DFT results

intermetallic Ta3W2Ru [P4/mmm, no. 123] was studied in r²SCAN, where its atomic volume equals 16.5 A^3/atom.
When SrVO3 (Pm-3m) is measured, the volume is 11.32 Å³/atom (diffraction). Within GGA-PBEsol, cubic SrVO3 [Pm-3m, no. 221] is found to have an atomic volume of 11.1 A^3/atom.
In experiments on GaP (F-43m), the volume is 20.24 Å³/atom (diffraction). Within PET-MAD-S 1.6 (machine-learned potential), gallium phosphide [R-3m, no. 166] is found to have an atomic volume of 20.3 A^3/atom.
Within r²SCAN, Y3MgAg3In2 [Amm2] is found to have an atomic volume of 23.3 A^3/atom.